| formula | symmetry | case | experiment | theory | remark | result |
|---|---|---|---|---|---|---|
| B1 magnesia | - | substitutional Cu impurity at the Mg site | - | r2SCAN with HSE06 band edges | - | (2+/+) defect level above the top of the valence band 0.06 eV; (2+/+) defect level below the bottom of the conduction band 6.48 eV; (+/0) defect level above the top of the valence band 1.92 eV; (+/0) defect level below the bottom of the conduction band 4.63 eV; (0/-) defect level above the top of the valence band 3.87 eV; (0/-) defect level below the bottom of the conduction band 2.67 eV |
| MoS2 monolayer/VTe2 | - | - | - | r2SCAN+rVV10 with HSE06 band edges | this method failed a lab check: a barrier's change between two contacts, against spectra | Ec − EF at the interface 0.719 eV; EF − Ev at the interface 1.359 eV |
| PbSn3Se4 | Cmmm | S substituting for Se (next to 1 Pb and 5 Sn), 1 in 16 | - | DFT-HSE06 | doubtful: the cells may differ in a second way, such as a distortion that only some of them made, so their differences needn't come from the stated change | calculated HOMO-LUMO gap 0.066 eV |
| alpha-zinc orthophosphate | No. 15 | - | volume 12.80 Å³/atom (diffraction) | DFT-r2SCAN | - | cell volume per atom 13 Å³ per atom |